DFT results

Calculations on Al0.9375Ga0.0625N/GaN on GaN(0001) with HSE06 with spin–orbit coupling (remark: this method failed a lab check: barrier for holes) yield a hole barrier from the first layer into the second of -0.493 eV.
With r2SCAN, we obtain for Ca5Ga9 (Cmcm) a plasma frequency of 2.47 eV, a rms Fermi velocity of 4.85 ×10⁵ m/s, a resistivity times mean free path of 40.8 ×10⁻¹⁶ Ω m², a lowest plasma frequency of 1.75 eV, a highest plasma frequency of 3.26 eV and a resistivity times mean free path along best axis of 24.9 ×10⁻¹⁶ Ω m².
Calculations on β-BaZrF6 with r2SCAN (remark: has imaginary modes) yield an electronic permittivity of 2.45, an ionic permittivity of 8.03, a refractive index of 1.57, a birefringence of 0.020, a reflectance below the gap of 0.049 and an electronic polarisability of 9.33 Å³ per formula unit.
With r2SCAN, we obtain for AgAu4Zn2Al (R-3m) an electrons per atom (filled shells, Ag 4d) of 9.9, a band centre from the Fermi level (filled shells, Ag 4d) of -4.90 eV, an electrons per atom (filled shells, Au 5d) of 9.7, a band centre from the Fermi level (filled shells, Au 5d) of -5.21 eV, an electrons per atom (filled shells, Zn 3d) of 10 and a band centre from the Fermi level (filled shells, Zn 3d) of -7.89 eV.
Calculations on I (I4/mmm) (6 GPa) with rev-vdW-DF2 yield a volume of 31 Å³/atom. When I (Cmce) at ambient pressure is measured, the volume is 42.63 Å³/atom (diffraction).
Calculations on LiInBr4 (P-42c) with r2SCAN+rVV10 yield a quadrupole coupling size (In) of 6.95 MHz, a highest NQR line (In) of 1.09 MHz, a field gradient Vzz (Br) of 36.0 ×10²¹ V/m², a field gradient's asymmetry (Br) of 0.28, a quadrupole coupling size (Br) of 268 MHz and a highest NQR line (Br) of 136 MHz.
With PET-MAD-S 1.6 (machine-learned potential), we obtain for La3Li2Sn2 (Immm) ((001) plane strained biaxially by +1.2%) an energy relative to the unstrained cell of 2.322 meV/atom and a mean in-plane stress, positive in tension of 1.071 GPa.
With r2SCAN+rVV10 shifted to the HSE06 gap, we obtain for C3H5N5O2 (C2/c) a refractive index at 589 nm (along b) of 1.61, a refractive index at 589 nm (at 28° from a) of 1.68 and a refractive index at 589 nm (at 31° from c) of 1.83.
Calculations on CsLiHgTe2 (I-4m2) with r2SCAN with spin–orbit coupling yield a valence split off energy of 0.77 eV, a valence spin splitting of 0.00 meV, a conduction spin splitting of 0.00 meV and a conduction spin splitting coefficient α of 0.24 eV Å.
Calculations on MnNi14Sb (P4/mmm) with r2SCAN yield a states at the Fermi level per eV per atom of its element (Mn 3d) of 0.30, a states at the Fermi level per eV per atom of its element (Ni 3d) of 1.21, a states at the Fermi level per eV per atom of its element (Sb 5s) of 0.064 and a states at the Fermi level per eV per atom of its element (Sb 5p) of 0.22.
With r2SCAN with spin–orbit coupling, we obtain for Rb4Hg3Cl10 (I4/mmm) a valence spin splitting of 0.00 meV, a valence spin splitting coefficient α of 0.00 eV Å, a conduction spin splitting of 0.00 meV and a conduction spin splitting coefficient α of 0.00 eV Å.
With r2SCAN+rVV10 with HSE06 band edges, we obtain for a fluorine dopant on a tellurium site in ordered CuIn0.5Al0.5Te2 (I-4) (remark: further charges may be stable) a transition level above valence band (+1/-1) of 0.53 eV and a transition level below conduction band (+1/-1) of 1.02 eV.
With r2SCAN+rVV10, we obtain for Rb2CdSbH (P21/m) a mean Bader basin volume (Rb) of 32.0 Å³, a mean Bader basin volume (Cd) of 28.7 Å³, a mean Bader basin volume (Sb) of 56.5 Å³ and a mean Bader basin volume (H) of 16.8 Å³.
Calculations on La2RuIrGe4 (Amm2) with r2SCAN (remark: metallic, and in good metals electrons carry most of the heat) yield a bulk over shear modulus of 3.05, a longitudinal sound speed of 4.29 km/s, a transverse sound speed of 2.05 km/s, a mean sound speed of 2.30 km/s, a Debye temperature of 249 K and a minimum lattice thermal conductivity of 0.62 W/(m K).
Calculations on CoRhTeO6 (P-31c) with r2SCAN+U yield a states at Fermi level with spin-orbit coupling of 0.43 per eV per atom.
Calculations on Fe3Ni2Ir (Cmmm) with r2SCAN yield a states at the Fermi level per eV per atom of its element (Fe 3d) of 0.69, a states at the Fermi level per eV per atom of its element (Ni 3d) of 0.46 and a states at the Fermi level per eV per atom of its element (Ir 5d) of 0.90.
With r2SCAN+U, we obtain for Cu6MgOF11 (P1) a field gradient Vzz (Mg) of -0.86 ×10²¹ V/m², a field gradient's asymmetry (Mg) of 0.86, a quadrupole coupling size (Mg) of 4.15 MHz, a highest NQR line (Mg) of 1.12 MHz, a field gradient Vzz (O) of -7.22 ×10²¹ V/m² and a field gradient's asymmetry (O) of 0.14.
Calculations on YZr4Ir5 (P4/mmm) with r2SCAN (remark: elastically unstable) yield an elastic constant (C11) of 141 GPa, an elastic constant (C12) of 207 GPa, an elastic constant (C13) of 149 GPa, an elastic constant (C33) of 267 GPa, an elastic constant (C44) of 45.0 GPa and an elastic constant (C66) of 59.2 GPa.
With PBEsol, we obtain for ZrTaAu8 (Cmmm) a lowest optical phonon at the zone centre (negative if imaginary) of 58.87 cm⁻¹.
Calculations on TiPd5Ge (P4/mmm) with r2SCAN yield a resistivity at 300 K (a) of 24 μΩ cm and a resistivity at 300 K (c) of 24 μΩ cm.
Calculations on a nitrogen dopant on a tellurium site in Cu2MgGeTe4 (I-42m) with HSE06 yield a transition level above valence band (0/-1) of 0.05 eV and a transition level below conduction band (0/-1) of 0.83 eV.
With r2SCAN, we obtain for Y4NSeS2 (P2/m) a colour CIELAB (L*) of 74, a colour CIELAB (a*) of -2, a colour CIELAB (b*) of 45 and a colour CIELAB (C*) of 45.
With r2SCAN, we obtain for Ca3ScGa4 (P4/mmm) an interband ε2 (0.5 eV) of 68, an interband ε2 (0.75 eV) of 30, an interband ε2 (1 eV) of 26, an interband ε2 (1.25 eV) of 20, an interband ε2 (1.5 eV) of 19 and an interband ε2 (2 eV) of 17.
With r2SCAN, we obtain for ordered Hf0.625Zr0.375 (Pmm2) a wavelength (dip in reflectance) of 670 nm and a reflectance (dip in reflectance) of 56 %.